{"formula": "SiTe", "sg": "Cmc21", "xc": "r2SCAN+rVV10", "remark": "doubtful: two programs disagree under rev-vdW-DF2", "lattice constant b [angstrom]": 14.72}
{"formula": "triclinic C8H5ClN4", "sg": "P-1", "xc": "r2SCAN+D3(BJ)", "lattice constant b [angstrom]": 9.876, "length of lattice vector c [angstrom]": 11.27, "ρ [g/cm³]": 1.615, "⟨d_NN⟩ [angstrom]": 1.218, "minimum first-shell distance around N [angstrom]": 1.323, "longest N bond length in the first coordination shell [angstrom]": 1.339, "measured": "a = 3.755, b = 10.098, c = 11.314 Å (187 K, X-ray diffraction, on the paper's own axes)"}